r2SCAN with HSE06 band edges run on 10H-silicon carbide [P3m1], P_Si, on the 1c lattice site with fractional coordinates 2/3, 1/3, 0.7 finished: transition level above valence band (+1/0) = 2.84 eV, transition level below conduction band (+1/0) = 0.06 eV; vs experiment: SiC (4H, P63mc): defect level below the conduction band = 53 meV (for P, donor, hexagonal site, electrical measurements); SiC (6H, P63mc): defect level below the conduction band = 110 meV (for P, donor, cubic sites, electrical measurements)
DFT-HSE06 run on orthorhombic Zn2SnPbAs2Sb2 [Fmm2] finished: computed band gap = 0.00 eV
DFT-r2SCAN run on EuHfSi2O7 [C2] finished: energy above hull = 17 meV/atom, cohesive energy = 6.75 eV/atom, density = 5.90 g/cm³, formation energy with spin-orbit coupling = -3.318 eV/atom
DFT-HSE06 run on orthorhombic Co2Ni [Immm] finished: computed band gap = 0.00 eV
CAM-B3LYP run on kamiokite (Fe2Mo3O8), based on the r²SCAN + U crystal structure finished: computed band gap = 5.29 eV; vs experiment: optical gap = 1.0 eV (taken as a direct gap, at room temperature, from a Tauc plot of absorption, on a single crystal)
DFT-r2SCAN run on (010)-oriented orthorhombic Rb2SiAs2 surface [Ibam] finished: surface ionization energy = 2.30 eV
DFT-r2SCAN run on rhombohedral ZnAlSbSe [R3m] finished: computed smallest direct gap = 0.592 eV
r2SCAN+rVV10 run on tetragonal tungsten(VI) oxytetrabromide [I4], temperature: 300 K finished: lattice thermal conductivity within one 100 nm grain (a) = 0.63 W/(m K), lattice thermal conductivity within one 100 nm grain (b) = 0.63 W/(m K), lattice thermal conductivity within one 100 nm grain (c) = 5.0 W/(m K)
DFT-HSE06 run on BiSiTe3 [P-31m], As on Te's site finished: transition level above valence band (0/-1) = 0.02 eV, transition level below conduction band (0/-1) = 1.16 eV
RPBE run on (10-14)-oriented rhombohedral Ni15O16 surface [R-3m] finished: surface energy = 0.52 J/m2
DFT-HSE06 run on SrTiPt2Sn [I-4m2] finished: volume = 21.5 Å³/atom
r2SCAN+rVV10 run on AgIn2AsSe2 [I-4m2] finished: density = 5.68 g/cm³, energy above competing phases = 15 meV/atom, cohesive energy = 3.26 eV/atom